DFT-r2SCAN run on Ho(SeO₃)Cl (space group Pnma) finished: electronic permittivity = 3.20, ionic permittivity = 5.10, refractive index = 1.79, birefringence = 0.098, reflectance below the gap = 0.080, electronic polarisability = 11.1 Å³ per formula unit
r²SCAN0 run on zinc-blende ZnSe (space group F-43m) finished: electronic permittivity = 5.70; vs lab value: electronic permittivity 5.9
DFT-r2SCAN run on Cs₃MgH₅ (space group I4/mcm) finished: electronic permittivity = 2.91, ionic permittivity = 5.75, refractive index = 1.70, birefringence = 0.008, reflectance below the gap = 0.068, electronic polarisability = 20.5 Å³ per formula unit
r²SCAN and r²SCAN+rVV10 run on Ag2In2TeSe3 (space group C2) finished: electronic permittivity = 8.81, ionic permittivity = 2.86, refractive index = 2.97, birefringence = 0.057, reflectance below the gap = 0.246, electronic polarisability = 40.0 Å³ per formula unit